DFT results

Task: estimate the HSE06 result for a substitutional La impurity at the Ca site (La$_\text{Ca}$) in orthorhombic Li$_4$CaB$_2$O$_6$ [Pnnm, #58] (remark: further charges may be stable).
Answer: trap level E$_t$ − E$_v$ (-1/+1) 5.77 eV and trap depth E$_c$ − E$_t$ (-1/+1) 0.91 eV

Q: What does r2SCAN give for rhombohedral ordered TiSb$_{0.5}$P$_{0.5}$ [R3m, #160]?
A: The interband contribution to ε$_2$ at 3 eV is 16 and the interband contribution to ε$_2$ at 5 eV is 8.2.

Task: estimate the PBEsol result for monoclinic ordered In$_{0.5}$Al$_{0.5}$S$_{0.5}$Te$_{0.5}$ [Pm, #6].
Answer: average bond length from Al to its 4 closest atoms 2.564 Å

Q: What does r2SCAN+rVV10 give for Bi$_2$Se$_3$ monolayer/CoSi$_2$(111)?
A: The ideal work of separation (unrelaxed) is 0.370 J/m², the vertical distance between the monolayer and the surface is 2.91 Å, the WF of the contact is 5.22 eV and the change in E$_{vac}$ after adding the 2D layer is -0.168 eV.

Q: What does r2SCAN give for monoclinic Pd$_2$La$_2$Ge [C2/c, #15]?
A: The density of electronic states at ε$_F$ is 0.24 per eV per atom.

Q: What does r2SCAN+rVV10 give for C4H3NO4S4 [P21/c]?
A: The atomic volume is 12.5 Å³/atom.
When C4H3NO4S4 (P21/c) is measured, the volume is 13.06 Å³/atom (180 K, diffraction).

Task: estimate the PBEsol result for Ca2ZnNAs [P21/m].
Answer: atomic volume 19.1 Å³/atom

Q: What does HSE06 give for tetragonal CPO$_2$NF$_2$ [I$\bar{4}$, #82]?
A: The computed smallest direct band-gap energy E$_g$,dir is 7.85 eV and the bandgap calculated with spin–orbit coupling (SOC) is 7.83 eV.